Crystal & Symmetry & System & lab value & Functional & Remark & Calculated band-gap energy [eV] \\
\hline
LaTlI & P-3m1 & - & - & GW (G0W0 from PBEsol) & - & 0.23 \\
Sr2RhIr3Sn4 & P-4m2 & - & - & HSE06 hybrid DFT & - & 0.00 \\
ScHfAl & P4/nmm & fixed ScHfSn cell & - & HSE06 hybrid DFT & - & 0.00 \\
BaPd(IO3)4 & P1 & on the r2SCAN structure & band gap 1.97 eV (UV-vis diffuse reflectance) & evGW0 & - & 4.60 \\
NaYMgCl$_{6}$ & P$\bar{3}$1c & - & - & HSE06 hybrid DFT & - & 6.37 \\
V$_{2}$Nb$_{4}$C$_{3}$ & P$\bar{3}$m1 & - & - & vdW-DF3-opt1 & - & 0.00 \\
3R-moly disulfide & - & +3% [0001] uniaxial strain, lateral dimensions fixed & - & DSH & - & 1.63 \\
Ba$_{2}$Pt$_{4}$Sb$_{3}$As & P$\bar{4}$m2 & - & - & r2SCAN meta-GGA & - & 0.00 \\
Sc$_{2}$Fe$_{3}$Ir & R$\bar{3}$m & - & - & r2SCAN meta-GGA & - & 0.00 \\
NiReS$_{4}$ & Cmmm & - & - & MGGAC & - & 0.00 \\
CsErCdTe3 & Cmcm & -0.75% uniaxial strain along [001] & - & HSE06 hybrid DFT & doubtful & 2.05 \\
CrB4 & Immm & -0.8% uniaxial strain along [100] & - & revTPSS & - & 0.00 \\
CsH$_{2}$N & Cm & - & - & r2SCAN+D3(BJ) & - & 2.53 \\
CoMnCrO4 & Imma & - & - & r2SCAN+U & - & 1.87 \\
ordered GaTe$_{0.25}$Se$_{0.25}$S$_{0.5}$ & P3m1 & superlattice with 1/1 periodicity & - & MN12-SX & - & 1.25 \\
Al$_{3}$NAs$_{2}$ & I$\bar{4}$m2 & +3% biaxial strain parallel to (001) & - & r2SCAN meta-GGA & - & 1.12 \\
Ca3Ni4Si2 & C2/m & - & - & r2SCAN meta-GGA & - & 0.00 \\
NdPd2Ge2 & I4/mmm & - & - & HSE06 hybrid DFT & - & 0.00 \\
Ca$_{4}$SbNTe & Cmcm & - & - & HSE06 hybrid DFT & - & 1.38 \\
H$_{5}$BNCl & Cmc2$_{1}$ & - & - & HSE06 hybrid DFT & - & 7.20 \\
C$_{2}$H$_{8}$NO$_{6}$P & P2$_{1}$/c & - & - & HSE06 hybrid DFT & - & 7.15 \\
Na$_{4}$FeO$_{3}$ & Cc & - & - & r2SCAN+U & - & 1.93 \\
Ba$_{4}$O$_{3}$ & R$\bar{3}$m & - & - & HSE06 hybrid DFT & - & 0.00 \\
BaZnSi$_{3}$ & I4mm & fixed BaZnAl$_{3}$ cell & - & r2SCAN+SOC & - & 0.00 \\
Sc$_{2}$YAlN$_{4}$ & Cm & - & - & HSEsol & - & 1.34 \\
LaRhNiAl$_{2}$ & P4/nmm & - & - & DFT (PBEsol) & - & 0.00 \\
RbInS$_{2}$ & C2/c & lattice parameters and atomic positions from r2SCAN+rVV10 & - & G0W0 from PBE & - & 3.67 \\
platinum monogermanide & P4/nmm & - & PtGe (Pnma): band gap 0 eV (a metal, no gap) & DFT (PBEsol) & - & 0.00 \\
Mn$_{4}$OF$_{6}$ & P4$_{2}$/nmc & - & - & HSE06 hybrid DFT & - & 4.00 \\
Dy2O3 & P-3m1 & - & Dy2O3 (Ia-3): band gap 4.8 eV & HSE06 hybrid DFT & 4f levels left out & 5.75 \\
CaPd$_{2}$P$_{2}$ & P4/mmm & - & CaPd2P2 (ThCr2Si2 type, I4/mmm): band gap 0 eV (a metal, no gap) & HSE06 hybrid DFT & - & 0.00 \\
Rb$_{3}$CeSc$_{2}$Te$_{6}$ & C2/m & - & - & HSE06 hybrid DFT & - & 1.81 \\